Simulation summary

Al2GaHf in I4/mmm, no. 139 was studied in DFT (r2SCAN), where its bulk modulus B_0 equals 116 GPa.

C14 Laves phase ThMn2 in P63/mmc was studied in DFT (r2SCAN), where its bulk modulus B_0 equals 61 GPa.

Within DFT (r2SCAN), YNiRhGa2 in P4/nmm is found to have a bulk modulus B_0 of 129 GPa.

AuIn4Pt2 in R-3m, no. 166 was studied in DFT (r2SCAN), where its bulk modulus B_0 equals 99 GPa.

Within DFT (r2SCAN), AcCaTl2 in Fm-3m, no. 225 is found to have a bulk modulus B_0 of 41 GPa.

Ga4Hf12N9Y6 in P-1, no. 2 was studied in DFT (r2SCAN), where its bulk modulus B_0 equals 154 GPa.

NbTa2W5 in I4/mmm, no. 139 was studied in DFT (PBEsol), where its bulk modulus B_0 equals 277 GPa.

Within DFT (r2SCAN), Ti2Ni3Cu3 in Pmm2 is found to have a bulk modulus B_0 of 182 GPa.

Within DFT-LDA, CSiTi2 in P4/mmm, no. 123 is found to have a bulk modulus B_0 of 179 GPa.

Zr3GeAs2 in Immm was studied in DFT (r2SCAN), where its bulk modulus B_0 equals 123 GPa.

In experiments on AlMgO4Sc (rhombohedral YbFe2O4-type layered, R-3m), the bulk modulus is 143 GPa (300 K, high-pressure synchrotron powder XRD). Within DFT (r2SCAN), AlMgO4Sc in Imma, no. 74 is found to have a bulk modulus B_0 of 187 GPa.

Within DFT (PBEsol), Au2Mo3Ta in Amm2, no. 38 is found to have a bulk modulus B_0 of 234 GPa.

TiV2C2 in Immm was studied in DFT (r2SCAN), where its bulk modulus B_0 equals 213 GPa.

Within SevenNet-0 (machine-learned potential), MgO8P2Sn in C2/m, no. 12 is found to have a bulk modulus B_0 of 72 GPa.

MgSc2NbN4 in P2/m was studied in DFT (r2SCAN), where its bulk modulus B_0 equals 226 GPa.

HfInTi2 in P4/mmm, no. 123 was studied in DFT (r2SCAN), where its bulk modulus B_0 equals 102 GPa.

Ag2Br3Cl3Na4 in Amm2, no. 38 was studied in DFT (PBEsol), where its bulk modulus B_0 equals 31 GPa.

Within MACE-MPA-0 (machine-learned potential), AlHfMo3Nb3 in R3, no. 146 is found to have a bulk modulus B_0 of 175 GPa.

BiNi6Y12 in Im-3, no. 204 was studied in DFT (r2SCAN), where its bulk modulus B_0 equals 59 GPa.

Within DFT (r2SCAN), B2Cu5Pt5 in F-43m, no. 216 is found to have a bulk modulus B_0 of 222 GPa.

Al8GdMn4 in I4/mmm, no. 139 was studied in DFT (r2SCAN), where its bulk modulus B_0 equals 98 GPa.

Within DFT (r2SCAN), KMoN12Si6Ta2 in P-62m, no. 189 is found to have a bulk modulus B_0 of 111 GPa.

Within DFT (r2SCAN), α-GaO(OH) in Pnma is found to have a bulk modulus B_0 of 141 GPa.

PdS5 in C2/m, no. 12 was studied in DFT (r2SCAN) (remark: doubtful: it relaxed to a cell whose proportions differ from the given one's by over 8%), where its bulk modulus B_0 equals 27 GPa.

Within DFT (r2SCAN), Ca5N2Sn3Sr2 in Cmmm, no. 65 is found to have a bulk modulus B_0 of 47 GPa.

NbCl4 in C2/m was studied in r2SCAN+rVV10, where its bulk modulus B_0 equals 19 GPa.

Within DFT (PBEsol), Hf2SSeTe2 in Imm2, no. 44 is found to have a bulk modulus B_0 of 40 GPa.

AuCa4Rh in C2/c, no. 15 was studied in DFT (r2SCAN), where its bulk modulus B_0 equals 35 GPa.

Within DFT (r2SCAN), CoIrVZn in F-43m, no. 216 is found to have a bulk modulus B_0 of 225 GPa.

SrNi2(AsO4)2 in R-3 was studied in r2SCAN+U, where its bulk modulus B_0 equals 73 GPa.

AlCo2Fe8Sn in I4/mmm, no. 139 was studied in DFT (PBEsol), where its bulk modulus B_0 equals 172 GPa.

Within PET-OMat-S (machine-learned potential), GeV6W in Pm-3, no. 200 is found to have a bulk modulus B_0 of 190 GPa.